DFT results

Experiment gives HoMnO3 (P63cm) an optical gap of 1.35 eV (powder, absorption edge). HSE gives h-holmium manganite (remark: 4f levels left out) a calculated band gap of 2.7 eV.
r2SCAN+SOC gives ZrAuCu in I4mm a calculated band gap of 0.0 eV.
HSE predicts that Au$_{2}$MgSiSe$_{2}$Te$_{2}$ in #5 has a calculated band gap of 2.1 eV.
HSE gives Be$_{2}$CuScTe$_{4}$ in #121 a calculated band gap of 2.0 eV.
r²SCAN predicts that Ra$_{2}$OsO$_{6}$ in #164 has a calculated band gap of 1.5 eV.
HSE predicts that Sr$_{4}$GdBiO$_{8}$ in #10 has a calculated band gap of 1.2 eV.
When Y3Ir (Pnma) at ambient pressure is measured, the band gap is 0 eV (metallic, no gap). r2SCAN+rVV10 predicts that Y$_{3}$Ir in #63 (under 8 GPa) has a calculated band gap of 0.0 eV.
HSE gives Zn$_{2}$(O$_{2}$)F$_{4}$ in #12 a calculated band gap of 4.7 eV.
MGGAC predicts that Ti$_{4}$PtGa in #97 (biaxially strained by +0.8% in the (110) plane) has a calculated band gap of 0.0 eV.
HSE predicts that PbIn2SnO6 in R-3 has a calculated band gap of 3.1 eV.
HSE predicts that K$_{2}$MgTiSi$_{2}$ in #115 has a calculated band gap of 0.7 eV.
HSE predicts that Cu$_{6}$NbO$_{8}$ in #97 has a calculated band gap of 0.8 eV.